DFT results

| crystal | space group | measured | theory | K$_{0}$ [GPa] |
|---|---|---|---|---|
| BaV$_{2}$SiO$_{8}$ | P$\bar{3}$, No. 147 | - | r2SCAN | 41 |
| intermetallic Pd$_{2}$CuAu | P4/mmm, No. 123 | - | PET-OMat-S (machine-learned potential) | 149 |
| bismuth manganese telluride Bi$_{6}$MnTe$_{10}$ | R$\bar{3}$m, No. 166 | - | r²SCAN+rVV10 | 31 |
| strontium titanium niobium oxide Sr$_{4}$Ti$_{3}$NbO$_{12}$ | Im$\bar{3}$m, No. 229 | - | r²SCAN+U | 187 |
| lithium bismuth sulfide LiBiS | P2$_{1}$/m, No. 11 | - | vdW-DF2 | 22 |
| CaAg(SeO$_{3}$)$_{2}$ | C2/c, No. 15 | - | r2SCAN | 43 |
| ordered CaSe$_{0.5}$S$_{0.5}$ | P4/mmm, No. 123 | - | r2SCAN | 56 |
| rock-salt GaP | Fm-3m | GaP (zinc blende, F-43m): bulk modulus 87.5 GPa (single crystal, single-crystal XRD in diamond anvil cell) | PBEsol | 100 |
| MgCd$_{2}$SbClI$_{2}$ | Pm, No. 6 | - | MACE-MPA-0 (machine-learned potential) | 12 |
| Sc2Fe3Al | P63/mmc | - | r2SCAN | 103 |
| aluminum chromium oxide AlCrO$_{3}$ | R$\bar{3}$, No. 148 | - | r²SCAN+U | 244 |
| CuIn2AsS2 | I-4m2 | - | r2SCAN | 66 |